Calculated properties

Within DFT (PBEsol), Hf₂Zr₂Al₃ (space group P6/mmm) (+2% biaxial strain in the (0001) plane) is found to have a volume of 19.6 Å3/atom.
InGaSeTe (space group P3m1) was studied in DFT (LDA), where its formation energy from the elements equals -0.37 eV per atom.
InGa₄Al₂Sb₇ (space group R3m) was studied in hybrid DFT (HSE06), where its theoretical band gap E_g equals 0.63 eV.
Sc₃CuGa₂AlGe₂ (space group Amm2) was studied in DFT (PBEsol), where its lowest q = 0 optical phonon frequency ν_opt (minus sign if imaginary) equals 114.0 cm^-1, its electron-phonon coupling constant λ equals 0.380 and its electron MFP at 300 K equals 5.517 nm.
Within hybrid DFT (HSE06), LiFeWO₄Cl (space group P2₁/m) is found to have a theoretical band gap E_g of 3.44 eV.
Nb3CoAl3Si2 (space group P-62m) was studied in DFT (r2SCAN), where its average QTAIM atomic volume of Nb equals 15.3 Å^3, its average QTAIM atomic volume of Co equals 22.5 Å^3, its average QTAIM atomic volume of Al equals 6.8 Å^3 and its average QTAIM atomic volume of Si equals 21.4 Å^3.
Ba₂LaCoO₆ (space group Fm3̄m) (-1% biaxial strain in the (001) plane) was studied in vdW-DF2, where its net magnetic moment μ equals 0.20 μB/atom.
Within DFT (r2SCAN), TiTa₂Nb₃Ru₆ (space group I4mm) (remark: doubtful: the average over energy may be far from the value at the Fermi level itself, and can even change the other way) is found to have a density of states within about 0.4 eV of the Fermi energy of 0.716 states/eV per atom.
Within r2SCAN+rVV10, neutral V_Pb in Pb₁₅TiO₁₇ (space group Pmm2) (site 2h at 0.5 0.44 0.5, Pb-rich) is found to have a formation energy without structural relaxation of 5.71 eV and a ΔM_tot of 0.0 Bohr magnetons.
Within r2SCAN+rVV10, KBeTiTe₃ (space group P2₁/m) is found to have a Ti spin moment magnitude (with SOC) of 0.91 Bohr magnetons and a net μ_spin (SOC) of 1.00 μB per formula unit.
GdNi(SO₄)(OH)₃ (space group Pnma) was studied in r2SCAN+U, where its energy above the ground-state hull equals 0.0 meV atom⁻¹ and its mass density equals 4.55 g/cm^3.
MgHg2CdSe4 (space group I-42m) was studied in r2SCAN + SOC (remark: The undoped crystal's own electrons and holes change the coefficient by 10 μV/K or more up to 10¹⁸ per cm³ at 600 K and up to 10¹⁹ at 900 K, and the second set's often at heavier doping and lower temperature too. Those values, of which some even have their sign reversed, hang on the gap, and on giving electrons and holes the same relaxation time. r2SCAN usually makes a gap too narrow. HSE06 gives these bands a gap of 1.03 eV), where its intrinsic a-axis thermopower at 600 K equals -395 uV/K, its intrinsic a-axis thermopower at 900 K equals -256 uV/K, its S_c (undoped, 600 K) equals -398 uV/K and its S_c (undoped, 900 K) equals -260 uV/K.
Within DFT (r2SCAN), ScNb₂C₂ (space group C2/c) is found to have a free-carrier plasma frequency of 2.80 eV, a root-mean-square Fermi velocity of 3.38 ×10⁵ m/s, a ρλ of 23.0 ×10⁻¹⁶ Ω m², a lowest free-carrier plasma energy of 2.21 eV, an ω_p,max of 3.70 eV and a product of resistivity and electron mean free path along the most favourable axis of 14.1 ×10⁻¹⁶ Ω m².
Within DFT (r2SCAN), Y₂GeS (space group I4₁/amd) is found to have a volume of 23.5 Å3/atom.
Within DFT (r2SCAN), Ca₂Ir₄GeAs₃ (space group P4̄m2) is found to have an average QTAIM atomic volume of Ca of 13.0 Å^3, an average QTAIM atomic volume of Ir of 21.8 Å^3, an average QTAIM atomic volume of Ge of 14.5 Å^3 and an average QTAIM atomic volume of As of 17.0 Å^3.
Within r2SCAN+rVV10, a (100)-oriented surface of Ge₂Si₂C (space group Imm2) (5.4 Å film) (remark: doubtful: the cells may differ in a second way, such as a distortion that only some of them made, so their differences needn't come from the stated change) is found to have a density of states within about 0.2 eV of the Fermi energy of 0.314 states/eV per atom.
Within r2SCAN + SOC, SrCa₂BiN (space group P4/mmm) is found to have a r²SCAN bandgap including SOC of 0.20 eV.
Nb₂Al₃ (space group Fdd2) was studied in DFT (r2SCAN), where its elastic constant C11 equals 283 GPa, its elastic constant C12 equals 73.7 GPa, its elastic constant C13 equals 98.7 GPa, its elastic constant C22 equals 278 GPa, its elastic constant C23 equals 99.2 GPa and its elastic constant C33 equals 240 GPa.
Co_Sc in 3R-CuScO₂ was studied in hybrid DFT (HSE06), where its (−1/0) charge transition level above the VBM equals 0.33 eV and its (−1/0) charge transition level below the CBM equals 3.27 eV.
Within DFT (r2SCAN), TiCu₃Au₂ (space group P1̄) is found to have a volume of 14.3 Å3/atom.
Within DFT (r2SCAN), Zr₅Ru₆Sb (space group Immm) is found to have a K_0 of 196 GPa.
Within MACE-MPA-0 (machine-learned potential), Ti₂TaWN₄ (space group I4/mmm) is found to have a Voigt–Reuss–Hill shear modulus of 74.72 GPa, a VRH Young's modulus of 206.7 GPa, an elastic tensor component C11 of 578.1 GPa, an elastic tensor component C12 of 152.6 GPa, an elastic tensor component C13 of 141.3 GPa and an elastic tensor component C33 of 626.2 GPa.
monoclinic TaNi₃ was studied in MACE-MPA-0 (machine-learned potential), where its volume equals 12.4 Å3/atom. Measurements on TaNi3 (Pmmn) find a volume of 12.34 Å³/atom (diffraction).
Within DFT (r2SCAN), Zr2AlSi2 (space group Immm) is found to have a volume of 17.2 Å3/atom.
Within DFT (LDA), SbInO₃ (space group R3c) (remark: doubtful: it includes the strain energy of another functional's geometry) is found to have a formation energy from the elements of -1.61 eV per atom.
Within r2SCAN+U, CsFe(SeO₃)(SeO₄) (space group R32) is found to have a spacing between the uppermost valence band and the next one of like spin of 0.00 eV.
Within MACE-MPA-0+D3(BJ) (machine-learned potential), MgO₂ (space group Cmcm) (remark: without LO-TO splitting) is found to have a maximum zone-center phonon frequency (no LO-TO splitting) of 870 cm^-1.
Within r2SCAN+rVV10, SrAlSb₂ (space group C2/c) is found to have a formation energy from the elements of -0.62 eV per atom.
Within r2SCAN + SOC, BaCa₂Ti₂H₁₄ (space group I4/mmm) is found to have a thermopower of the undoped material at 900 K assuming DOS-proportional scattering of -210 uV/K.
BeCd4Se3Te2 (space group Imm2) was studied in DFT (r2SCAN), where its electron effective mass equals 0.12 mₑ.
Within DFT (r2SCAN), SrLaAg2 (space group Fm-3m) is found to have a shear elastic modulus of 19.3 GPa, an E-modulus of 50.6 GPa, a Poisson's ratio of 0.31, a mass density of 6.50 g/cm^3, a bulk modulus of elasticity of 44.7 GPa and a universal elastic anisotropy index of 0.10.
Ag₂HgSiTe₄ (space group I4̄2m) was studied in r2SCAN + SOC (remark: The undoped crystal's own electrons and holes change the coefficient by 10 μV/K or more up to 10¹⁸ per cm³ at 300 K, up to 10¹⁹ at 600 K and up to 10²⁰ at 900 K, and the second set's often at heavier doping and lower temperature too. Those values, of which some even have their sign reversed, hang on the gap, and on giving electrons and holes the same relaxation time. r2SCAN usually makes a gap too narrow. HSE06 gives these bands a gap of 0.48 eV), where its intrinsic Seebeck coefficient at 300 K equals -141 uV/K, its intrinsic Seebeck coefficient at 600 K equals -133 uV/K and its intrinsic Seebeck coefficient at 900 K equals -121 uV/K.